Calculated properties

formula; space group; case; method; atomic volume [Å³/atom]; experiment
monoclinic BaVWO₆; C2, No. 5; -; r²SCAN+U; 14.7; -
rhombohedral VW₂N₃; R32, No. 155; -; HSE12; 9.4; -
orthorhombic PtGe (platinum monogermanide); Imm2, No. 44; -; rev-vdW-DF2; 19.6; PtGe (Pnma): volume = 16.14 Å³/atom (diffraction)
orthorhombic Ti₂NbCo₃; Imma, No. 74; -; r2SCAN; 13.8; -
tetragonal YCuPb₅; P4/mmm, No. 123; -; HSE06; 27.6; -
Zr2TeS; Pmc21; -; optB86b-vdW; 22.1; -
rhombohedral CdO (cadmium oxide); R3m, No. 160; -; PBEsol; 16.3; CdO (Fm-3m): volume = 12.95 Å³/atom (diffraction)
tetragonal WNb₆Pd; I4/mmm, No. 139; -; LDA; 16.6; -
Sc2HfAu; P4/mmm; -; vdW-DF-cx; 20.6; -
monoclinic LaPdSi; P2₁/c, No. 14; -; r2SCAN; 21.7; -
In4Se3S; R3m; -; HSE06+D3(BJ); 27.4; -
PtGaGe; F-43m; -; r2SCAN; 17.7; -
tetragonal LaRu₂SiAs; I4mm, No. 107; -; PBEsol; 17.7; -
orthorhombic Sr₂PdH₄; Pnma, No. 62; -; r2SCAN; 14.5; -
PbSi3; P-4m2; -; r²SCAN+rVV10; 24.1; -
NaGd(SeO4)2; P-1; -; r2SCAN; 13.6; -
Ag3Cu2F7; I4/mmm; -; r²SCAN+U; 13.2; -
rhombohedral In₇NAs₆; R3, No. 146; -; r²SCAN+D3(BJ)-ATM; 25.9; -
tetragonal VIr₂Rh; P4/mmm, No. 123; -1% (110) biaxial strain; PET-OMAD-S (machine-learned potential); 13.3; -
Zr2O; P-31m; -; r2SCAN; 15.9; -
tetragonal RbNaPo; P4/nmm, No. 129; -; HSE06; 40.3; -
Mn3(SeO3)4; P-1; -; r²SCAN+U+rVV10; 13.9; -
hexagonal Co2Ge; P63/mmc; -; r2SCAN; 11.5; -
orthorhombic TiMnV₄Mo₂; Pmmm, No. 47; 1:1 superlattice; PET-OMat-S (machine-learned potential); 14.0; -